Calculated properties

Task: estimate the r2SCAN+rVV10 result for cubic NdSe(100) on a cubic SrS(100) substrate (remark: this method failed a lab check: work of separation).
Answer: work of separation 1.27 J/m²

Q: What does HSE06 give for LiPb2CeS4 (P2/m)?
A: The calculated band gap is 2.20 eV.

Task: estimate the r2SCAN+rVV10 result for Tl2Ac2Ti3O10 (I4/mmm, tetragonal).
Answer: mean Bader charge (Tl) 0.75 e, mean Bader charge (Ac) 2.29 e, mean Bader charge (Ti) 2.30 e and mean Bader charge (O) -1.30 e

Q: What does a learned potential, on a structure that the potential relaxed and DFT didn't give for Hf7TaN11 (Cm, monoclinic)?
A: The volume by a learned potential, on a structure that it relaxed and DFT didn't is 14.49 Å³ per atom, the formation energy by a learned potential, on a structure that it relaxed and DFT didn't is -1.537 eV per atom and the energy above rivals by a learned potential, on a structure that it relaxed and DFT didn't is 150 meV per atom.

Task: estimate the r2SCAN+U result for TlMg4Mn6O15 (R32, rhombohedral).
Answer: energy above hull 0.0 meV/atom, density 5.06 g/cm³ and formation energy with spin-orbit coupling -2.261 eV/atom

Q: What does isotropic Eliashberg theory in r2SCAN give for Ta2Si (I4/mcm)?
A: The superconducting temperature by isotropic Eliashberg theory in r2SCAN is 0.3 K.

Task: estimate the r²SCAN result for Y3Sc4Rh4 (Immm).
Answer: mean interband ε2 from 800 to 2500 nm 35

Task: estimate the HSE06 result for Cs3Ga2AlTe6 (C2/c, monoclinic).
Answer: calculated band gap 2.25 eV

Task: estimate the r²SCAN result for BaMg11Zn (C2/m).
Answer: electrons per atom (filled shells, Ba 5p) 6.0, band centre from the Fermi level (filled shells, Ba 5p) -13.68 eV, electrons per atom (filled shells, Zn 3d) 10 and band centre from the Fermi level (filled shells, Zn 3d) -7.39 eV

Q: What does optB88-vdW give for CoNiCu (P3m1, trigonal)?
A: The volume is 11.1 Å³ per atom.

Q: What does r²SCAN give for YMgCo2Ni2 (Imm2, orthorhombic)?
A: The site moments (Y) is -0.15 μB, the site moments (Mg) is -0.05 μB, the site moments (Co) is 1.63 μB and the site moments (Ni) is 0.44 μB.

Q: What does r²SCAN give for Tl2PbMnO6 (R3, rhombohedral)?
A: The calculated band gap is 0.87 eV.

Q: What does BEEF-vdW give for AgAlSeTe (I212121, orthorhombic)?
A: The volume is 29.0 Å³ per atom.

Task: estimate the r2SCAN+D3(BJ) result for CCl2OS (P21/c, monoclinic).
Answer: volume 21.4 Å³ per atom
In the lab, CCl2OS (P21/c) shows a volume of 22.16 Å³/atom (130 K, diffraction).

Task: estimate the derived from HSE06, and from the study of self-trapping (r2SCAN, with the carrier's self-interaction removed), with any spin-orbit correction result for K15Ga7Al8O28(NH2)F3 (P1).
Answer: calculated band gap, with any spin-orbit shift, less the depth of the self-trapped hole's level 2.25 eV

Task: estimate the HSE06+BSE result for scheelite-type YVO4 (I41/a, tetragonal) (uniaxial [001] strain of -4.5%, laterally clamped).
Answer: binding energy of the lowest direct exciton 0.944 eV, energy of the lowest bright exciton 3.822 eV and refractive index at 589 nm with excitons 2.290
In experiments on unstrained YVO4 (tetragonal, I41/amd), the refractive index is 2.1 (single crystal, average index).